Computed values

Formula & Space group & Case & Theory & Remark & Result & experimental value \\
\hline
Cu2HfSeS2 & C2/m & holes & r2SCAN + spin-orbit coupling & The undoped crystal's own electrons and holes change the coefficient by 10 μV/K or more up to 10¹⁹ per cm³ at 900 K, and the second set's often at heavier doping and lower temperature too. Those values hang on the gap, and on giving electrons and holes the same relaxation time. r2SCAN usually makes a gap too narrow & Seebeck coefficient at 300 K (doping 1e+18 per cm³) 482 μV/K; Seebeck coefficient at 300 K (doping 1e+19 per cm³) 290 μV/K; Seebeck coefficient at 300 K (doping 1e+20 per cm³) 145 μV/K; Seebeck coefficient at 300 K (doping 1e+21 per cm³) 79 μV/K & - \\
Tl contact to GaAs(100) & - & - & r2SCAN & - & interface energy 0.715 J/m² & - \\
Ta2Nb4Si5 & C2/c & neutral Nb antisite on the Ta site (NbTa), 44-site supercell, all Δμ = 0 relative to the elemental phases & SOGGA & doubtful: it includes the strain energy of another functional's geometry & formation energy -0.18 eV & - \\
C22H18N4O6S2 & P21/c & +1.5% uniaxial strain along [100], other dimensions held & LDA & - & hole mass (harmonic mean over directions) 4.808 m_e & - \\
Be2Si2As3P & C2 & interstitial H, in the growth that favours it most & r2SCAN with HSE06 band edges & - & formation energy with Fermi level at valence band top (charge +1) 1.19 eV; formation energy with Fermi level at valence band top (charge -1) 3.14 eV & - \\
MnCd(211) surface & Pm-3m & - & r2SCAN & - & surface energy 1.16 J/m2 & - \\
HfO2(210) (polar orthorhombic hafnia type)–Ti(0001) interface & - & - & r2SCAN+rVV10 & this method failed its lab check & work of separation 2.61 J/m²; work of adhesion (at most twice the metal's surface energy) 2.61 J/m²; contact angle 85 degrees & - \\
SiO2 & - & Fe migration by the interstitial mechanism, α-quartz, charge +2, unpaired electrons: 4 & r2SCAN & this method missed its lab check & migration barrier (along [0 0 1]) 0.09 eV & - \\
hexagonal iron germanide & - & - & r2SCAN & - & volume 14.7 Å³/atom & FeGe (P213): volume 12.89 Å³/atom (diffraction) \\
Na6Zn(SO4)4·2H2O & P-1 & - & r2SCAN & - & nearest neighbours (H–O) 0.98 Å; nearest neighbours (S–O) 1.47 Å; nearest neighbours (Zn–O) 2.02 Å; nearest neighbours (Na–O) 2.34 Å & - \\
Na4PuO4(OH)3·2H2O & P-1 & - & r2SCAN & - & shear modulus 15.8 GPa; Young's modulus 41.4 GPa; Poisson ratio 0.31; density 3.54 g/cm³; hydrostatic bulk modulus 35.9 GPa; universal anisotropy index 0.98 & - \\
Na3NbSe4 & P-43m & - & r2SCAN+rVV10 & - & volume 44.0 Å³/atom & - \\
magnesium tin nitride (MgSnN2) & I-42d & +2% strain along the [100] axis, no transverse cell relaxation & DSH & - & calculated band gap 2.32 eV & unstrained MgSnN2 (alloy, Fm-3m): band gap 2.3 eV \\
Ag2SnSe3 & Imm2 & - & HSE06 & - & calculated band gap 0.11 eV & Ag2SnSe3 (phase not stated): band gap 0.81 eV (293 K, photoelectric gap, photoconductivity) \\
YLaAl4 & F-43m & - & r2SCAN & - & volume 21.3 Å³/atom & - \\
BaRh3Ga2 & P6/mmm & - & r2SCAN & - & calculated band gap 0.00 eV & - \\
La4InGe & C2/c & - & r2SCAN & - & electrons per atom (filled shells, In 5p) 2.2; band centre from the Fermi level (filled shells, In 5p) -1.14 eV; electrons per atom (filled shells, Ge 4s) 1.4; band centre from the Fermi level (filled shells, Ge 4s) -8.05 eV; electrons per atom (filled shells, Ge 4p) 2.8; band centre from the Fermi level (filled shells, Ge 4p) -1.98 eV & - \\
B1 rubidium hydride & - & p-type conduction & HSE06 + spin-orbit coupling & - & Seebeck coefficient at 600 K (doping 1e+18 per cm³) 730 μV/K; Seebeck coefficient at 600 K (doping 1e+19 per cm³) 532 μV/K; Seebeck coefficient at 600 K (doping 1e+20 per cm³) 336 μV/K; Seebeck coefficient at 600 K (doping 1e+21 per cm³) 158 μV/K & - \\
SrSnBi2 & P4/mmm & - & r2SCAN+rVV10 & - & volume 30.6 Å³/atom & - \\
a-Se32Si48Te20 & - & - & r2SCAN with HSE06's shift & a learned potential made the glass; this method failed a lab check: Tauc gap, between like materials & calculated Tauc gap 1.582 eV & - \\
SrPd2As2 & P4/mmm & - & r2SCAN & - & states at the Fermi level 0.26 per eV per atom & - \\
GeAsSe & Pnna & - & rev-vdW-DF2 & - & formation energy -0.14 eV/atom & - \\
Hf2Zn2In & Cmmm & - & r2SCAN & - & bulk modulus 117 GPa & - \\
MgFeF5 & P21/c & at 300 K & r2SCAN+U & - & cubic forces at classical thermal displacements percent of harmonic 19; four phonon percent of heat carrying phonons scattering 14; tunnelling percent of conductivity 38 & - \\